Simulation summary

## 2H delafossite AlCuO2
DFT (r2SCAN) results
mean Bader basin volume V_Bader of Cu: 13.1 Å^3
mean Bader basin volume V_Bader of Al: 3.1 Å^3
mean Bader basin volume V_Bader of O: 11.7 Å^3

## KTlWF6 (P-31c)
r²SCAN+U results
net spin moment: 0.22 μB/atom

## pyrochlore Sn2Nd2O7
DFT (r2SCAN) results
mean atoms-in-molecules (AIM) charge on Nd: 2.24 e
mean atoms-in-molecules (AIM) charge on Sn: 2.57 e
mean atoms-in-molecules (AIM) charge on O: -1.37 e

## AuCuYSi2 (I-4m2, No. 119)
DFT (r2SCAN) results
bulk modulus K: 127 GPa

## interface of KTa0.25Sb0.75O3 with KTaO3 on KTa0.25Sb0.75O3(001)
a dielectric-dependent hybrid with spin–orbit coupling results
remark: this method failed a lab check: barrier for electrons
Ec(KTaO3) - Ec(KTa0.25Sb0.75O3): 0.935 eV

## beta-Si3N4, Hf replacing Si neighboring Mg replacing Si
PBE0 results
remark: the host may rearrange around Hf_Si–Mg_Si(+1)
ε(+1/0) − Ev: 0.58 eV

## MoCoGe (Pnma)
optB88-vdW results
average DOS within approximately ±0.4 eV of the Fermi level: 0.903 states/eV per atom

## K3B6O10Br (R3m)
RPBE results
cell volume per atom: 14.2 Å3/atom
measured: volume = 13.08 Å³/atom (293 K, diffraction)

## Cs2RbAg2Br7 (I4/mmm)
r²SCAN+rVV10 results
density of states at the Fermi level: 0.18 per eV per atom

## ZrCe2Rb2Se6 (C2/m, No. 12)
r²SCAN+rVV10 shifted to the HSE06 gap results
long-wavelength index of refraction: 2.14
electronic part of the relative permittivity (εel): 4.56
n(589 nm): 2.22
long-wavelength refractive-index anisotropy: 0.161
Δn(589 nm): 0.198
direct absorption onset at α = 1 μm⁻¹: 2.83 eV

## YMnSi2 (Cmcm)
DFT (r2SCAN) results
logarithmic volume derivative of the magnetic moment: 1.04
incompressibility K: 120 GPa

## trirutile Ta2NiO6
PBEsol+U results
remark: on the crystal relaxed again in that, with a U of 6.2 eV on Ni
static dielectric constant ε0: 30.6
measured: static permittivity = 25 (ceramic, microwave frequency)

## MoWZrS6 (Cm, No. 8), atomically thin sheet, 2 layers
rMS-RPBEl results
surface ionization potential (IP): 5.98 eV

## Sn4Cu3PdSr2 (P-4m2, No. 115)
DFT (r2SCAN) results
interband contribution to ε2 at 0.5 eV: 60
interband contribution to ε2 at 0.75 eV: 42
interband contribution to ε2 at 1 eV: 22
interband contribution to ε2 at 1.25 eV: 30
interband contribution to ε2 at 1.5 eV: 18
interband contribution to ε2 at 2 eV: 8.9

## BaBiO(AsO4) (P-1), holes
r²SCAN with spin–orbit coupling results
peak τ-scaled power factor σS²/τ at room temperature: 8.6 ×10¹⁰ W/(m K² s)
peak τ-scaled power factor σS²/τ at 600 K: 15 ×10¹⁰ W/(m K² s)
peak τ-scaled power factor σS²/τ at 900 K: 18 ×10¹⁰ W/(m K² s)

## Ca3SiN3F (C2/c), (010) surface, ending in 2 Ca over 2 N, from the bulk band edges
DFT (r2SCAN) results
surface ionization potential (IP): 2.51 eV

## hexagonal La2O3, +2.4% biaxial strain in the (10-10) plane
DFT (r2SCAN) results
theoretical Eg^dir: 4.364 eV
measured: La2O3 (C-form, Ia-3): optical gap = 5.6 eV (film, onset of strong absorption, UV absorption edge)

## Ca3SnTe4 (R-3m), (01-18) surface
r²SCAN+rVV10 results
surface ionization potential (IP): 4.48 eV

## Ga2ZnTe4 (I-42m, No. 121)
r²SCAN+rVV10 results
CBM effective mass: 0.27 m_e

## ZnLaPO (P4/nmm, No. 129), Li replacing Zn
DD-RSH-CAM results
ε(0/−1) − Ev: 0.02 eV
Ec − ε(0/−1): 1.72 eV

## Mn6AlGe (P4/mmm)
DFT (r2SCAN) results
magnitude of CQ(Ge): 6.50 MHz
position of the highest-frequency peak in the germanium NQR spectrum: 1.08 MHz

## Au8In2Al (C2/m)
DFT (r2SCAN) results
C_abs/V of a small sphere in water (400–700 nm): 18 μm²/μm³
C_abs/V of a small sphere in water (700–1350 nm): 2.1 μm²/μm³

## Fe3MnNb2 (P63/mmc, No. 194)
DFT (r2SCAN) results
density of states at the Fermi level: 0.76 per eV per atom

## α-quartz SiO2 (P3221, No. 154), C replacing O neighboring Hf replacing Si
hybrid DFT (HSE06) results
remark: C_O–Hf_Si(+1) may not be converged; the host may rearrange around C_O–Hf_Si(+1)
ε(+1/0) − Ev: 3.10 eV
Ec − ε(+1/0): 4.68 eV